Eu$_2$TeF$_2$ (I4/mmm, no. 139)
functional: r2SCAN meta-GGA
principal component of the electric field gradient at the europium site: 5.00 ×10²¹ V/m²
EFG asymmetry parameter η at the Eu site: 0.00
size of the Eu NMR quadrupolar coupling C$_Q$: 109 MHz
highest NQR transition frequency for Eu: 32.7 MHz
principal component of the electric field gradient at the tellurium site: 2.11 ×10²¹ V/m²
EFG asymmetry parameter η at the Te site: 0.00

NbTeBr$_3$ (P2/c, no. 13), neutral antisite niobium on the tellurium sublattice, 40-atom cell
functional: HISS
remark: doubtful
theoretical widest band gap in the vicinity of the Fermi level: 1.566 eV
theoretical electronic gap between occupied and empty levels: 1.566 eV

Al$_7$P$_6$Sb (R3m, no. 160)
functional: PET-OMat-S (machine-learned potential)
G$_{VRH}$: 42.28 GPa
polycrystalline Young's modulus (Hill): 106.8 GPa
elastic modulus C$_{11}$: 134.8 GPa
elastic modulus C$_{12}$: 47.33 GPa
elastic modulus C$_{13}$: 38.80 GPa
elastic modulus C$_{33}$: 155.1 GPa

AgGa0.233Al0.767O2 (R-3m), random alloy
functional: r2SCAN meta-GGA
energy of mixing: 3.6 meV atom⁻¹
ΔH$_{mix}$/[x(1 − x)]: 0.080 eV per shared site
calculated density: 6.54 g/cm³
relative volume deviation from Vegard's law: 0.0 %

SrAu$_{10}$Bi (Pmmm, no. 47)
functional: r2SCAN meta-GGA
size of the Bi NMR quadrupolar coupling C$_Q$: 230 MHz
highest NQR transition frequency for Bi: 38.4 MHz

CuPN$_2$ (I-42d, no. 122), copper-site hafnium, 1 in 10
functional: DFT (PBEsol)
remark: doubtful: the moment doesn't fit the electron count, so bands are partly filled on this k-mesh
total spin magnetic moment of the cell: 2.213 μ_B
maximum spin magnetic moment on a single atom: 0.478 μ_B

ordered Ga$_{0.25}$Al$_{0.75}$N (Cm, no. 8), antisite nitrogen on the gallium sublattice
functional: DD-RSH-CAM
ε(−/2−) − E$_v$: 4.31 eV
E$_c$ − ε(−/2−): 1.34 eV
ε(2−/3−) − E$_v$: 4.38 eV
E$_c$ − ε(2−/3−): 1.27 eV

Sr$_2$Zn$_2$As$_3$ (C2/m, no. 12), arsenic-site carbon, site 4i at 0.11 0 0.96, in the growth that favours it most
functional: r2SCAN with HSE06 band edges
formation energy (charge 0, Fermi level at VBM): 3.44 eV
formation energy (charge -1, Fermi level at VBM): 3.46 eV

PtP$_4$F$_{12}$ (I-43m, no. 217)
functional: r2SCAN+rVV10 shifted to the HSE06 gap
static index of refraction (electronic only): 1.61
clamped-ion dielectric permittivity ε(∞): 2.60
refractive index n (λ = 589 nm): 1.64
V-number: 37
direct absorption onset at α = 1 μm⁻¹: 6.40 eV
theoretical onset energy in excess of the band gap E$_g$: 0.00 eV

Na2SrGeS4 (R3c)
functional: DFT (PBEsol)
average volume per atom: 22.9 Å³ per atom
experimental value: volume = 23.15 Å³/atom (296 K, diffraction)

ordered In$_{0.75}$Ga$_{0.25}$N (R3m, no. 160)
functional: DFT (PBEsol)
remark: without LO-TO splitting
highest phonon wavenumber at q = 0 (without LO–TO splitting): 652 1/cm

Ti$_2$Pt$_3$Cu$_3$ (R32, no. 155), (10-10) face, 6.1 Å film
functional: r2SCAN+rVV10
mean density of states in a window of roughly ±0.2 eV centred on E$_F$: 0.705 states/eV per atom